{"compound": "InGa₄P₄As(010) surface", "space_group": "Cm, #8", "system": "7.9 Å film", "method": "PET-MAD-S 1.6 (machine-learned potential)", "E_surf [J/m^2]": 0.76}
{"compound": "NbMn", "space_group": "Pm-3m", "system": "double counting: fixed, bands: r2scan, kelvin: 600, wavelength: 5000", "method": "r2SCAN+DMFT at 600 K with a fixed double counting, paramagnetic, from the conductivity under 0.5 eV", "plasma energy ħω_p from σ_1(ω) below 0.5 eV in dynamical mean-field theory [eV]": 4.95}
{"compound": "NiGeF₆", "space_group": "R3̄, #148", "system": "at 300 K", "method": "r2SCAN+U", "lattice heat conductivity [W/(m·K)]": 9.0, "lattice thermal conductivity without isotope scattering [W/(m·K)]": 9.0, "lattice thermal conductivity κ_L for 100 nm grains [W/(m·K)]": 6.4, "phonon thermal diffusivity D_ph [mm²/s]": 3.1, "volumetric specific heat at constant volume [MJ/(m³ K)]": 2.87, "heat-capacity-weighted relative anharmonic linewidth (% of phonon frequency)": 2.0}
{"compound": "ZrRuCoGa", "space_group": "F-43m", "method": "PET-OMat-S (machine-learned potential)", "atomic volume [Å^3/atom]": 14.8}
{"compound": "TiVMo₂O₆", "space_group": "R3, #146", "method": "r2SCAN+U", "V magnetic moment [μ_B]": -2.03}
{"compound": "BaSi₇P₁₀", "space_group": "P1, #1", "system": "at 600 K", "method": "DFT-r2SCAN", "lattice thermal conductivity (κ_l) along [100] [W/(m·K)]": 2.5, "lattice thermal conductivity κ_l in the b direction [W/(m·K)]": 2.2, "lattice part of the thermal conductivity along c [W/(m·K)]": 2.2}
{"compound": "Sc₃In₃Al₂N₈", "space_group": "P2/m, #10", "method": "DFT-r2SCAN", "ΔH_f [eV atom⁻¹]": -1.03}
{"compound": "YbRe₃O₁₂", "space_group": "P6₃/m, #176", "measured": "volume = 16.42 Å³/atom (diffraction)", "method": "DFT-r2SCAN", "atomic volume [Å^3/atom]": 16.3}
{"compound": "AgBi4F13", "space_group": "I-4", "system": "Zr on Bi's site", "method": "r2SCAN with HSE06 band edges", "ZPL energy for hole capture by the 0 charge state [eV]": 4.12, "Franck–Condon shift for hole capture at charge 0 [eV]": 2.06, "⟨ħω⟩ (h⁺ capture, initial q = 0) [meV]": 31, "Huang–Rhys factor (lower bound) for hole capture in the 0 charge state": 67.4, "classical activation barrier to radiationless hole capture at a centre of charge 0 [eV]": 0.51, "PL peak position for radiative hole capture by the 0 charge state [eV]": 2.06}
{"compound": "LiSeO₃F", "space_group": "C2/m, #12", "method": "r2SCAN+D3(BJ)", "lowest optical phonon frequency at Γ (imaginary shown as negative) [cm⁻¹]": 26.92}
{"compound": "Hf₂ZrIrCu₂Al₃", "space_group": "Amm2, #38", "method": "DFT-r2SCAN", "average interband contribution to Im(ε) in the 800–2500 nm range": 29}
{"compound": "chalcopyrite copper gallium telluride", "system": "Si_Ga", "method": "DD-RSH-CAM", "remark": "further charges may be stable", "(1-/1+) transition level above the valence band [eV]": 1.25, "(1-/1+) transition level below the conduction band [eV]": 0.48}
{"compound": "In₂PAs", "space_group": "Pmm2, #25", "system": "v_P⁰ (site 2 of 3), 32-atom cell, from the pure elements", "method": "N12", "remark": "doubtful", "defect formation enthalpy ΔH_f [eV]": 2.28}
{"compound": "BaAcGaO₄", "space_group": "I4mm, #107", "method": "r2SCAN+D3(BJ)", "atomic volume [Å^3/atom]": 14.5}
{"compound": "Rb2VAs2", "space_group": "Ibam", "method": "r2SCAN+rVV10", "hull distance [meV/atom]": 0.0, "cohesive energy of the solid [eV atom⁻¹]": 3.19, "density [g/cm3]": 3.86}
{"compound": "silver bismuth sulfide (AgBiS₂)", "space_group": "R3̄m, #166", "system": "v_S, in the growth that favours it most", "method": "r2SCAN with HSE06 band edges", "remark": "further charges may be stable", "defect formation energy at the valence band maximum (q = +2) [eV]": 0.15, "defect formation energy at the valence band maximum (q = +1) [eV]": 0.91, "defect formation energy at the valence band maximum (q = 0) [eV]": 1.25}
{"compound": "Li₂PtH₂", "space_group": "Immm, #71", "system": "v_Pt⁰, Pt-rich", "method": "DFT-r2SCAN", "defect formation enthalpy ΔH_f [eV]": 1.78}
{"compound": "melt-quenched amorphous GeTeS (atomic ratio Ge:Te:S = 16:34:50)", "method": "r2SCAN+rVV10", "remark": "a learned potential made the glass", "constant-volume specific heat (harmonic approximation, 100 K) [J g⁻¹ K⁻¹]": 0.218, "constant-volume specific heat (harmonic approximation, 150 K) [J g⁻¹ K⁻¹]": 0.266, "constant-volume specific heat (harmonic approximation, 200 K) [J g⁻¹ K⁻¹]": 0.294, "constant-volume specific heat (harmonic approximation, 250 K) [J g⁻¹ K⁻¹]": 0.311, "constant-volume specific heat (harmonic approximation, 300 K) [J g⁻¹ K⁻¹]": 0.322, "constant-volume specific heat (harmonic approximation, 400 K) [J g⁻¹ K⁻¹]": 0.334}
{"compound": "CaMo₂O₅", "space_group": "Pmmn, #59", "system": "on the lattice of CaV2O5", "method": "DFT-PBEsol", "computed electronic band gap [eV]": 0.00}
{"compound": "Ba₂Bi₂Se₅", "space_group": "Ima2, #46", "method": "r2SCAN+rVV10", "principal EFG component V_zz at the Ba site [×10²¹ V/m²]": -5.04, "asymmetry parameter of the electric field gradient at Ba": 0.57, "Ba quadrupolar coupling magnitude [MHz]": 28.8, "highest zero-field quadrupole resonance frequency of the Ba nuclei [MHz]": 15.1}
{"compound": "Ba₂YbSbO₆", "space_group": "Fm3̄m, #225", "method": "r2SCAN and PBEsol+U", "ε(0)": 21.0}
{"compound": "LiErW₂O₈", "space_group": "P2/c, #13", "method": "GW (G0W0@r2SCAN)", "remark": "4f levels left out", "computed electronic band gap [eV]": 5.66}
{"compound": "MgZr(PO₄)₂·4H₂O", "space_group": "P1̄, #2", "method": "r2SCAN shifted to the HSE06 gap", "refractive index at 43° from [001] at a wavelength of 589 nm": 1.60, "refractive index at 589 nm in a direction 13° from the b axis": 1.62, "589 nm refractive index along an indicatrix axis inclined at 41° to a": 1.63}
{"compound": "a-MoTiNbP (atomic ratio Mo:Ti:Nb:P = 58:16:12:14)", "method": "DFT-r2SCAN", "remark": "a learned potential made the glass", "constant-volume specific heat (harmonic approximation, 500 K) [J g⁻¹ K⁻¹]": 0.307, "constant-volume specific heat (harmonic approximation, 600 K) [J g⁻¹ K⁻¹]": 0.310}
{"compound": "C₂₀H₁₃BrO₂S", "space_group": "P1̄, #2", "method": "r2SCAN+rVV10", "mean Bader charge on carbon atoms [e]": 0.01, "mean Bader charge on hydrogen atoms [e]": 0.07, "mean Bader charge on oxygen atoms [e]": -1.24, "mean Bader charge on sulfur atoms [e]": 1.40, "mean Bader charge on bromine atoms [e]": -0.09}
{"compound": "samarium nitride (SmN)", "space_group": "Fm3̄m, #225", "measured": "SmN (Fm-3m): optical gap = 1.3 eV (give or take 0.1, at an unstated temperature, by optical reflection and transmission, on a polycrystalline film)", "method": "DFT-r2SCAN", "remark": "4f levels left out", "computed electronic band gap [eV]": 0.19}
{"compound": "InAlW₂O₈", "space_group": "P3̄m1, #164", "method": "DFT-HSE06", "computed electronic band gap [eV]": 4.87}
{"compound": "Na₃AlSe₃", "space_group": "P2₁/c, #14", "method": "r2SCAN+rVV10", "elastic stiffness constant C44 [GPa]": 11.3, "elastic stiffness constant C55 [GPa]": 13.9, "elastic stiffness constant C66 [GPa]": 8.4, "elastic stiffness constant C15 [GPa]": -1.0, "elastic stiffness constant C25 [GPa]": 5.3, "elastic stiffness constant C35 [GPa]": 0.0}
{"compound": "Y₂Ni₄AuGe₃", "space_group": "P4̄m2, #115", "method": "DFT-r2SCAN", "reflectivity at 450 nm [%]": 45, "reflectivity at 550 nm [%]": 56, "reflectivity at 633 nm [%]": 56, "reflectivity at 650 nm [%]": 55}
{"compound": "SrMg3SiN4", "space_group": "I41/a", "method": "revPBE", "ΔH_f [eV atom⁻¹]": -0.84}
{"compound": "full-Heusler MgPd₂Sb", "measured": "electron–phonon coupling constant = 0.53 (polycrystal, by McMillan's formula, inverted McMillan formula)", "method": "PBEsol+SOC", "λ_e-ph": 0.68, "relative contribution of the three lowest phonon branches to λ [%]": 66, "superconducting T_c [K]": 1.9, "T_c^aniso [K]": 2.1, "McMillan T_c [K]": 2.1, "T_c^AD [K]": 2.1}
{"compound": "Ag₂MgSiSe₄", "space_group": "Pc, #7", "method": "DFT-HSE06", "computed E_g (direct) [eV]": 2.37}